Calculated properties

1. YIn(BO3)2 [R-3]: DFT-r2SCAN average volume per atom 11.2 Å3/atom
2. LaAgZnAl2 [No. 119]: DFT-HSE06 average volume per atom 21.0 Å3/atom
3. NaNi2CoF8 [No. 65]: r²SCAN+U average volume per atom 11.6 Å3/atom
4. Sn3CGe2 [I-4m2]: DFT-HSE06 average volume per atom 23.9 Å3/atom
5. Sr2Pd4AgSb3 [No. 115]: DFT-r2SCAN average volume per atom 22.8 Å3/atom
6. Y3Hf3CoTe2 [No. 189]: DFT-r2SCAN average volume per atom 23.7 Å3/atom
7. CdGeP2 chalcopyrite: PET-MAD-S 1.6 (machine-learned potential) average volume per atom 22.5 Å3/atom; vs experiment: volume 22.15 Å³/atom (diffraction)
8. Sr2SnRuO6 [No. 225]: DFT-r2SCAN average volume per atom 12.9 Å3/atom
9. Sc8In [No. 139]: DFT-PBEsol average volume per atom 23.2 Å3/atom
10. C7H4Cl2O [No. 4]: HSE06+D3 average volume per atom 12.9 Å3/atom; vs experiment: volume 12.56 Å³/atom (120 K, diffraction)
11. ThZr5C4N2 [P21/m]: DFT-r2SCAN average volume per atom 13.7 Å3/atom
12. cubic Laves phase NbCo2: optB88-vdW average volume per atom 12.6 Å3/atom; vs experiment: volume 12.95 Å³/atom (diffraction)